Cr<sub>2</sub>MnCo [P4mm] by DFT (r2SCAN) → unscreened Drude plasma frequency ħω_p 2.04 eV, minimum principal-axis bare plasma energy ħω_p,min 1.97 eV, lowest plasmon excitation energy 9.45 eV, solar absorptance of an opaque sample 44 %, daylight transmittance of a 10 nm film 16 %, spectral width of the indefinite-permittivity range 0.00 eV
Fr2UTe4 [I4/mmm, tetragonal] by r²SCAN+rVV10 → energy above hull (E<sub>hull</sub>) 102 meV/atom, volumetric mass density 5.97 g/cm³, SOC-corrected formation energy -0.969 eV/atom
zinc-blende BN, H<sub>i</sub>–H<sub>i</sub> center by hybrid DFT (HSE06) → E<sub>b</sub> (> 0 is attractive) for Fermi level at the valence band maximum -0.39 eV, E<sub>b</sub> (> 0 is attractive) for Fermi level in the middle of the gap 1.52 eV, E<sub>b</sub> (> 0 is attractive) for Fermi level at the conduction band minimum -0.09 eV, E<sub>b</sub> (> 0 is attractive) for neutral pair from neutral constituents 3.57 eV
AgBC<sub>4</sub>N<sub>4</sub> [P-43m] by DFT (r2SCAN) → pressure coefficient dω/dp of the highest optical phonon 11.9 cm-1/GPa, mode Grüneisen parameter of the highest-frequency phonon 0.19, minimum of −∂ln ω<sub>i</sub>/∂ln V over modes with ω<sub>i</sub> ≥ 50 cm-1 -1.15, bulk modulus B 37 GPa
PbTa<sub>2</sub>V<sub>2</sub>O<sub>11</sub> [R-3m], free holes by r²SCAN + spin-orbit coupling → max. power factor/τ (T = 300 K) 13 ×10¹⁰ W/(m K² s), max. power factor/τ (T = 600 K) 25 ×10¹⁰ W/(m K² s), max. power factor/τ (T = 900 K) 31 ×10¹⁰ W/(m K² s)
kesterite Ag<sub>2</sub>ZnSiSe<sub>4</sub>, N<sub>Se</sub> by r²SCAN with HSE06 band edges → charge-state transition level (0/-1) referenced to the VBM 0.09 eV, charge-state transition level (0/-1) under the CBM 1.88 eV
TaW2MoP4 [Amm2] by PET-MAD-S 1.6 (machine-learned potential) → wavenumber of the lowest-lying optical phonon at the Brillouin zone centre (negative if imaginary) 108.3 cm⁻¹
ReTcS<sub>4</sub> [P-1] by r²SCAN+rVV10 → theoretical smallest valence-to-conduction band separation at the same k-point 1.10 eV, bandgap calculated with spin–orbit coupling (SOC) 1.03 eV
RuSi [P6<sub>3</sub>/mmc] by GW (G₀W₀@PBEsol) → theoretical VBM–CBM gap 0.00 eV [experiment: RuSi (P213): band gap 0.31 eV (activated resistivity)]
MoSSe on WTeSe by r²SCAN+rVV10 with HSE06 band edges (remark: this method failed a lab check: barrier for holes) → band offset VBM(WTeSe) − VBM(MoSSe) 0.196 eV
SrNiGeN [P4/nmm] by SevenNet-0 (machine-learned potential) → wavenumber of the lowest-lying optical phonon at the Brillouin zone centre (negative if imaginary) 70.84 cm⁻¹
TmPdSn [Pnma] by DFT (r2SCAN) → abs. cross section per particle volume (small sphere in water, 400–700 nm) 19 μm²/μm³, abs. cross section per particle volume (small sphere in water, 700–1350 nm) 7.4 μm²/μm³
R-3m SrNiF6(11-20) on P63/mmc MoSe2(0001) by r²SCAN+rVV10 → work of separation W<sub>sep</sub> 0.383 J/m², shortest distance across the interface 2.87 Å, dipole-induced potential shift at the interface 2.25 eV
Li<sub>3</sub>SnSb<sub>3</sub>Te<sub>7</sub> [R3] by hybrid DFT (HSE06) → theoretical VBM–CBM gap 0.82 eV
I4<sub>1</sub>/amd Mo<sub>2</sub>N(101) deposited on P6<sub>3</sub>/mmc LiNbO<sub>2</sub>(0001) by r²SCAN+rVV10 → shortest distance across the interface 2.29 Å, dipole-induced potential shift at the interface 2.79 eV
Cu<sub>2</sub>ZnGeTe<sub>4</sub> [I-4] by vdW-DF2 → theoretical VBM–CBM gap 0.00 eV
Y<sub>6</sub>MnSi<sub>2</sub>S<sub>14</sub> [P3] by DFT (r2SCAN) → zz component of the Mn electric-field-gradient tensor in its principal axis system -0.32 ×10²¹ V/m², quadrupole asymmetry parameter for manganese 0.00, absolute value of the nuclear quadrupole coupling constant of manganese 2.53 MHz, maximum manganese nuclear quadrupole resonance (NQR) frequency 0.760 MHz
Ta<sub>2</sub>MnSi<sub>3</sub> [P6<sub>3</sub>/mmc] by DFT (r2SCAN) → m(Mn) 1.11 μ_B
AuSb<sub>2</sub>S<sub>2</sub> [P2<sub>1</sub>/m] by HSE06 + spin-orbit coupling → ratio of electrical conductivity to relaxation time along the highest-conductivity axis at room temperature without doping 330 ×10¹⁸ per Ω m s, ratio of electrical conductivity to relaxation time along the highest-conductivity axis at 600 K without doping 330 ×10¹⁸ per Ω m s, ratio of electrical conductivity to relaxation time along the highest-conductivity axis at 900 K without doping 330 ×10¹⁸ per Ω m s, second-highest principal conductivity over scattering time at room temperature without doping 61 ×10¹⁸ per Ω m s, second-highest principal conductivity over scattering time at 600 K without doping 61 ×10¹⁸ per Ω m s, second-highest principal conductivity over scattering time at 900 K without doping 61 ×10¹⁸ per Ω m s
Zn<sub>2</sub>FeCr<sub>3</sub>O<sub>8</sub> [R-3m] by r²SCAN+U → formation energy per atom -2.12 eV/atom
P3<sub>1</sub>21 GeO<sub>2</sub>(10-11) deposited on Fm-3m RbH(110) by r²SCAN+rVV10 → shortest distance across the interface 0.98 Å
NbMoW<sub>10</sub> [P-1] by PET-MAD-S 1.6 (machine-learned potential) → cell volume per atom 16.1 Å³/atom
Zn2Sn2SbAs3 [C2], electrons by HSE06 + spin-orbit coupling → thermopower at room temperature for a doping level of 1e+18 cm⁻³ -121 μV K⁻¹, thermopower at room temperature for a doping level of 1e+19 cm⁻³ -46 μV K⁻¹, thermopower at room temperature for a doping level of 1e+20 cm⁻³ -50 μV K⁻¹
Cd<sub>2</sub>SnAs<sub>4</sub> [Pnma], at 600 K by r²SCAN+rVV10 → lattice thermal conductivity (k<sub>L</sub>) 1.3 W/m-K, monoisotopic lattice thermal conductivity 1.3 W/m-K, lattice contribution to the thermal conductivity with 100 nm grains 0.85 W/m-K, lattice heat diffusivity 0.79 mm²/s, isochoric volumetric heat capacity 1.59 MJ/(m³ K), C<sub>v</sub>-weighted anharmonic phonon linewidth as % of frequency 4.3
FeNi<sub>3</sub> [P-6m2] by DFT (r2SCAN) → interband contribution to ε<sub>2</sub> at 0.5 eV 51, interband contribution to ε<sub>2</sub> at 0.75 eV 40, interband contribution to ε<sub>2</sub> at 1 eV 32, interband contribution to ε<sub>2</sub> at 1.25 eV 34, interband contribution to ε<sub>2</sub> at 1.5 eV 36, interband contribution to ε<sub>2</sub> at 2 eV 23
NiAl<sub>5</sub> [I4/mcm] by PBEsol+DMFT → maximum long-time d-shell magnetic moment in the paramagnetic phase 0.019 μ_B, maximum equal-time d-shell moment 0.969 μ_B, quasiparticle mass enhancement 1.030
Ca<sub>2</sub>Rh<sub>5</sub>ZnSi<sub>2</sub> [P4/mbm] by DFT (r2SCAN) → zz component of the Ca electric-field-gradient tensor in its principal axis system 3.56 ×10²¹ V/m², quadrupole asymmetry parameter for calcium 0.74, absolute value of the nuclear quadrupole coupling constant of calcium 3.51 MHz, maximum calcium nuclear quadrupole resonance (NQR) frequency 0.708 MHz, zz component of the Zn electric-field-gradient tensor in its principal axis system 1.68 ×10²¹ V/m², quadrupole asymmetry parameter for zinc 0.00
YVF<sub>5</sub> [C2/c] by r²SCAN+U → rms displacement of F along the a axis at 298 K 0.133 Å, r.m.s. amplitude of vibration of fluorine parallel to the b axis at 298 K 0.130 Å, u<sub>rms</sub>,∥c(F, 298 K) 0.135 Å
Ba3Cu2As4 [C2/m] by r²SCAN+rVV10 → L* 71, redness (a*) -2, CIE b* 4, CIELAB chroma C* 4
TaPd<sub>8</sub> [I4/mmm] by MS-B86bl → cell volume per atom 14.9 Å³/atom
Rh2O3(III)-type In<sub>2</sub>O<sub>3</sub> by DFT (r2SCAN) → phonon cut-off frequency ν<sub>max</sub> 617 cm⁻¹, mean vibrational frequency 325 cm⁻¹, Θ<sub>D</sub> from the first moment of the phonon DOS 623 K, max. phononic bandgap width 0 cm⁻¹, zero-point energy correction 60.4 meV/atom, specific heat at constant volume at 298 K 0.358 J/g·K
KBaVO<sub>4</sub> [Pnma] by DFT (r2SCAN) → cell volume per atom 17.0 Å³/atom [experiment: volume 16.99 Å³/atom (diffraction)]